With r2SCAN meta-GGA, we obtain for cubic SiW in P213 a volume of 14.3 Å³/atom.

Calculations on monoclinic Ag5As2CuS8 in C2 with HSE06 hybrid DFT yield a volume of 22.1 Å³/atom.

With r²SCAN+rVV10, we obtain for rhombohedral Bi4STe5 in R-3m a volume of 33.4 Å³/atom.

With rVV10, we obtain for Nb2SSeTe2 in P3m1 (P3m1 order with 20% unlike pairs) a volume of 24.9 Å³/atom.

With r2SCAN meta-GGA, we obtain for stillwellite-type BBaO5P a volume of 12.8 Å³/atom. When it is measured, the volume is 12.92 Å³/atom (diffraction).

With r2SCAN meta-GGA, we obtain for YScTl2Te4 in P2/m a volume of 33.5 Å³/atom.

Calculations on monoclinic BaBiO3 in C2/m with r2SCAN meta-GGA yield a volume of 16.6 Å³/atom. In experiments on BaBiO3 (C2/m), the volume is 16.42 Å³/atom (diffraction).

With r²SCAN+U, we obtain for monoclinic Li4Ni3O16Sb2Ti3 in Cm a volume of 10.4 Å³/atom.

Calculations on B19 PtV (+4.5% uniaxial strain along [001]) with LAK yield a volume of 14.8 Å³/atom. As measured, unstrained PtV (P4/mmm) has a volume of 14.08 Å³/atom (diffraction).

Calculations on monoclinic La2Na3Te6Tm in C2/m with r²SCAN+rVV10 yield a volume of 32.9 Å³/atom.

Calculations on tetragonal C4Zr5 in I4/m with DFT (PBEsol) yield a volume of 14.2 Å³/atom.

Calculations on Hf2ZrTaS8 in P3m1 (at 8 GPa) with rev-vdW-DF2 yield a volume of 18.6 Å³/atom.

With PET-MAD-S 1.6 (machine-learned potential), we obtain for Ta3NbRu4 in I4/mmm (+1.6% uniaxial strain along [110]) a volume of 15.9 Å³/atom.

Calculations on orthorhombic Ge4LuTi in Amm2 with r2SCAN meta-GGA yield a volume of 18.0 Å³/atom.

With PET-OMat-S (machine-learned potential), we obtain for rhombohedral CoFe4In2 in R-3m (-0.75% uniaxial strain along [0001]) a volume of 13.9 Å³/atom.

Calculations on cubic AlCu4Hf in F-43m with r2SCAN meta-GGA yield a volume of 13.6 Å³/atom.

With r2SCAN meta-GGA, we obtain for orthorhombic MgZr3 in Pmm2 a volume of 22.9 Å³/atom.

With r2SCAN meta-GGA, we obtain for orthorhombic Rh2Te2Y7 in Imm2 a volume of 27.1 Å³/atom.

Calculations on orthorhombic AgSc2Y in Immm with r2SCAN meta-GGA yield a volume of 24.6 Å³/atom.

With MACE-MPA-0+D3(BJ) (machine-learned potential), we obtain for monoclinic BiSbTe3 in C2/m a volume of 33.5 Å³/atom.

Calculations on trigonal Hf3S7SeSn in P3m1 with HSE06+D3(BJ) yield a volume of 21.4 Å³/atom.

Calculations on trigonal As2Cu2Hf in P-3m1 with r²SCAN-L yield a volume of 17.1 Å³/atom.

Calculations on LaVSn in P4/nmm with r2SCAN meta-GGA yield a volume of 27.4 Å³/atom.

Calculations on rhombohedral C3Nb4 in R-3m with HSE12 yield a volume of 12.2 Å³/atom.

Calculations on PuO2 in Fm-3m with r2SCAN meta-GGA yield a volume of 13.2 Å³/atom. As measured, PuO2 (Fm-3m) has a volume of 13.09 Å³/atom (diffraction).

With r2SCAN meta-GGA, we obtain for orthorhombic Dy3Os in Pnma a volume of 26.2 Å³/atom.

With HSE06 hybrid DFT, we obtain for trigonal BaIrO6Rh in P312 a volume of 14.8 Å³/atom.

With DFT (PBEsol), we obtain for rhombohedral As2Ba3H3SbZn3 in R3 a volume of 20.7 Å³/atom.

Calculations on monoclinic Al2P2S5Se in Cm with r²SCAN+D3(BJ) yield a volume of 23.0 Å³/atom.

Calculations on Y4P2SeS in P2/m with r2SCAN meta-GGA yield a volume of 22.8 Å³/atom.

With HISS, we obtain for monoclinic Cd2Pb2S3Te in Pm (+3% uniaxial strain along [010]) a volume of 30.4 Å³/atom.

Calculations on monoclinic S3SnTi in P21/m with r²SCAN+rVV10 yield a volume of 21.4 Å³/atom.